Computed values

Q: What does r²SCAN+U give for RbCoVF6 (C2/c, monoclinic)?
A: The net moment is 0.11 μB/atom.

Q: What does DFT-r2SCAN give for CaBeP (P6_3/mmc, hexagonal)?
A: The net moment is 0.00 μB/atom.

Task: estimate the DFT-r2SCAN result for K3Sc2NpS6 (C2/m, monoclinic).
Answer: net moment 0.00 μB/atom

Task: estimate the DFT-r2SCAN result for Ca3Mg2Ni13 (R-3m, rhombohedral).
Answer: net moment 0.26 μB/atom

Q: What does DFT-HSE06 give for cubic perovskite SrRuO3?
A: The net moment is 0.40 μB/atom.
As measured, SrRuO3 (orthorhombic distorted perovskite (GdFeO3 type), Pnma) has a saturation moment per atom of 0.28 μB (high-field magnetization).

Q: What does vdW-DF3-opt2 give for α-GeTe (R3m, rhombohedral)?
A: The net moment is 0.00 μB/atom.

Task: estimate the DFT-r2SCAN result for Cu2SiS3 (Imm2).
Answer: net moment 0.00 μB/atom

Task: estimate the DFT-r2SCAN result for Mo4Cr2Al3C3 (C2/c, monoclinic).
Answer: net moment 0.32 μB/atom

Task: estimate the DFT-r2SCAN result for Zn16Zr15TiN32 (P1).
Answer: net moment 0.00 μB/atom

Task: estimate the DFT-r2SCAN result for Sc6MgRu5 (Immm, orthorhombic).
Answer: net moment 0.00 μB/atom

Task: estimate the DFT-HSE06 result for Zn5TeSe4 (I-4m2, tetragonal).
Answer: net moment 0.00 μB/atom

Task: estimate the DFT-r2SCAN result for GeVS2 (P63/mmc).
Answer: net moment 0.00 μB/atom

Task: estimate the DFT-r2SCAN result for V2Rh3Pt3 (P-6m2, hexagonal).
Answer: net moment 0.02 μB/atom

Q: What does DFT-PBEsol give for VPbO2 (R-3m)?
A: The net moment is 0.44 μB/atom.

Task: estimate the r²SCAN+rVV10 result for KNbTe2 (P-6m2, hexagonal).
Answer: net moment 0.00 μB/atom

Q: What does TM give for Ni5Ag3 (Fmmm, orthorhombic) (uniaxial strain ε = -3.6% along [100])?
A: The net moment is 0.30 μB/atom.